First-principles data

At the r2SCAN level, Pd2CuIn in P4/mmm shows a cell volume per atom of 15.2 Å³ per atom.
According to r2SCAN, V₁₅MoFe₄ in #123 has a cell volume per atom of 12.9 Å³ per atom.
According to PET-MAD-S 1.6 (machine-learned potential), Cd7HgSe8 in P3m1 has a cell volume per atom of 29.0 Å³ per atom.
According to r2SCAN, LaTaN₂O in #69 (uniaxial strain ε = -3% along [100]) has a cell volume per atom of 12.9 Å³ per atom.
At the r2SCAN+rVV10 level, SrMgCu₂Si₂ in #164 shows a cell volume per atom of 18.1 Å³ per atom.
According to r2SCAN, Zr₂GeTe in #160 has a cell volume per atom of 22.7 Å³ per atom.
According to PBEsol, HgTe (mercury telluride) in #136 (+0.5% isotropic strain within the (001) plane) has a cell volume per atom of 36.7 Å³ per atom. When unstrained HgTe (F-43m) is measured, the volume is 33.85 Å³/atom (diffraction).
According to N12, In₃BN₃P in #156 (+1% isotropic strain within the (112̄0) plane) has a cell volume per atom of 14.7 Å³ per atom.
According to r2SCAN, MnFe5 in Amm2 has a cell volume per atom of 12.6 Å³ per atom.
According to PET-OMAD-S (machine-learned potential), MoP (molybdenum phosphide) in #62 has a cell volume per atom of 14.2 Å³ per atom. As measured, MoP (P-6m2) has a volume of 14.35 Å³/atom (diffraction).
At the WC level, LiAlI₄ (lithium tetraiodoaluminate) in #82 (-1% isotropic strain within the (100) plane) shows a cell volume per atom of 39.5 Å³ per atom.
According to r2SCAN, Dy₃Ru₄Si₁₂ in #64 has a cell volume per atom of 15.9 Å³ per atom.
At the r2SCAN level, Mg₅Pd in #189 shows a cell volume per atom of 19.4 Å³ per atom.
At the r2SCAN level, ordered K₀.₅Na₀.₅Sn₀.₅Si₁.₅As₃ in #2 shows a cell volume per atom of 25.8 Å³ per atom.
According to r2SCAN+rVV10, ZrMo2O8 in C2/c has a cell volume per atom of 12.9 Å³ per atom. As measured, it has a volume of 13.00 Å³/atom (diffraction).
At the r2SCAN+rVV10 level, C₁₅H₁₂S₈ in #14 shows a cell volume per atom of 12.7 Å³ per atom.
At the r2SCAN+rVV10 level, YAg2Sn3Se6 in C2/m shows a cell volume per atom of 24.6 Å³ per atom.
At the PBEsol level, MoAl₅ in #38 shows a cell volume per atom of 15.4 Å³ per atom. Experimentally, MoAl5 (R-3c) has a volume of 15.47 Å³/atom (diffraction).
According to r2SCAN, alpha-nickel(II) sulfide in #194 (-1.5% isotropic strain within the (0001) plane) has a cell volume per atom of 12.9 Å³ per atom. When unstrained NiS (P63/mmc) is measured, the volume is 13.71 Å³/atom (300 K, diffraction).
According to PET-OMat-S (machine-learned potential), ZrPtGa in #194 has a cell volume per atom of 17.3 Å³ per atom.
At the r2SCAN level, Ca5Rh in C2/m shows a cell volume per atom of 34.6 Å³ per atom.
According to r2SCAN+rVV10, W₅Mo in #164 has a cell volume per atom of 15.8 Å³ per atom.
At the r2SCAN+rVV10 level, Ca₆HfO₈ in #225 shows a cell volume per atom of 14.3 Å³ per atom.
According to r2SCAN+SOC, V₃CuAg in #63 has a cell volume per atom of 13.7 Å³ per atom.